KBa2UO5 (Immm, No. 71)
functional: DFT-HSE06
computed energy gap: 3.41 eV

Ti3V2C3N2 (I4/mmm, No. 139)
functional: DFT-HSE06
computed energy gap: 0.00 eV

La2Ti2SiO9 (C2/m, No. 12)
functional: DFT-r2SCAN
computed energy gap: 3.11 eV

TiWS2Te2 (P-6m2, No. 187), under uniaxial strain of +2% in the [11-20] direction
functional: HSEsol
computed energy gap: 0.00 eV

CrPaAsO6 (P-31c, No. 163)
functional: r²SCAN+U
computed energy gap: 0.00 eV

Ti0.938Ir0.062O2 (Pbca, No. 61), random solid solution
functional: DFT-HSE06
computed energy gap: 1.74 eV

TlGaSSe (P63mc), +1.2% biaxial strain in the (0001) plane
functional: rVV10
remark: doubtful: the gap is so narrow that the bands may be crossed or inverted
computed energy gap: 0.08 eV

Sr2N2Br (C2/c, No. 15)
functional: DFT-HSE06
computed energy gap: 0.98 eV

Ga2GeO5 (Cmcm, No. 63)
functional: optPBE-vdW
computed energy gap: 2.86 eV

Sr2SnO4 (Cmce, No. 64)
functional: rev-vdW-DF2
computed energy gap: 2.97 eV
expt.: optical gap 4.6 eV (roughly, at an unstated temperature, by optical absorption)

C28H30O2S2 (P-1, No. 2)
functional: MS0
computed energy gap: 0.82 eV

TlNiAlF6 (P312, No. 149), (0001) in-plane biaxial strain of +2.4%
functional: WC
computed energy gap: 1.62 eV

C16H14N2O10 (P-1, No. 2)
functional: DFT-HSE06
computed energy gap: 2.91 eV

Zn2Te3O8 (C2/c, No. 15)
functional: DFT-HSE06
computed energy gap: 4.83 eV
expt.: band gap 3.75 eV (single crystal, optical absorption)

RbAgPb2Br6 (R3, No. 146)
functional: DFT-HSE06
computed energy gap: 3.34 eV

Co3RhIr4 (Pmma, No. 51)
functional: DFT-r2SCAN
computed energy gap: 0.00 eV

Ga7P2As5 (R3m)
functional: HISS
computed energy gap: 2.16 eV

PtS (P4_2/mmc, No. 131), based on the r2SCAN crystal structure
functional: G0W0@r²SCAN
computed energy gap: 1.43 eV
expt.: band gap 0.64 eV (thermal gap)

PbBF5 (Pmn2_1, No. 31), in the unit cell of BaBF5
functional: HSE12
computed energy gap: 7.37 eV

Rb2NiOs3O12 (C2, No. 5)
functional: DFT-HSE06
computed energy gap: 0.65 eV

Ca2YAl9 (R-3m, No. 166)
functional: DFT-r2SCAN
computed energy gap: 0.00 eV

MgAg2SnTe4 (I-4), -2.4% uniaxial strain along [100]
functional: MGGAC
computed energy gap: 1.34 eV

V8Ga4BC3 (R3m, No. 160), (0001) plane strained biaxially by +1.6%, remaining dimensions unchanged
functional: DFT-PBEsol
computed energy gap: 0.00 eV

Ba4C2N4Br2ICl (P1)
functional: B3LYP
computed energy gap: 5.25 eV

Li3BaHoO4 (Pnma, No. 62)
functional: DFT-r2SCAN
remark: 4f levels left out
computed energy gap: 3.73 eV

Cs2CdGe3S8 (P2_12_12_1, No. 19)
functional: r²SCAN+rVV10
computed energy gap: 2.69 eV
expt.: band gap 3.38 eV (orthorhombic)

SrVOF5 (Pbcm, No. 57)
functional: DFT-r2SCAN
computed energy gap: 3.37 eV

PdTe2 (P-3m1), -2% uniaxial strain along [11-20]
functional: DFT-HSE06
computed energy gap: 0.00 eV
expt.: unstrained PdTe2 (C6, P-3m1): band gap 0 eV (a metal, no gap)

SrSc2FeO6 (R-3, No. 148)
functional: LAK
computed energy gap: 0.88 eV

Ge3TeSe2 (P-3m1, No. 164)
functional: DFT-HSE06
computed energy gap: 0.00 eV

(010) MgCdZn3Te5 surface (Cm, No. 8), thickness t = 6.6 Å
functional: HISS+SOC
remark: doubtful: the step to a band edge, which was taken from another method's bands, may not hold here
computed energy gap: 2.61 eV

CdIn2Se4 (P-42m), on the lattice of MgIn2Se4
functional: DFT-HSE06
computed energy gap: 1.85 eV
expt.: unstrained CdIn2Se4 (α, P-42m): band gap 1.51 eV (300 K, indirect, absorption)